Simulation summary

Calculations on Ca2PbSe3 (P-3m1) with DFT-HSE06 yield a mean atomic volume of 27 A^3/atom.
With DFT-r2SCAN, we obtain for LaCdSi (I4₁md, No. 109) a mean atomic volume of 25 A^3/atom.
Calculations on BaMgAu₂Zn (I4̄m2, No. 119) with HSE12s+SOC yield a mean atomic volume of 24 A^3/atom.
Calculations on RbAg3TiSe4 (P-43m) with r²SCAN+rVV10 yield a mean atomic volume of 29 A^3/atom.
With r²SCAN+rVV10, we obtain for InGa₃PAs₃ (R3m, No. 160) a mean atomic volume of 23 A^3/atom.
With DFT-r2SCAN, we obtain for MgMnCu₄In₂ (P4/mmm, No. 123) a mean atomic volume of 15 A^3/atom.
Calculations on Cs₂PtH₆ (Fm3̄m, No. 225) with DFT-HSE06 yield a mean atomic volume of 20 A^3/atom.
With LAK, we obtain for hexagonal Pd₂Si a mean atomic volume of 15 A^3/atom. In the lab, Pd2Si (P-62m) shows a volume of 13.94 Å³/atom (diffraction).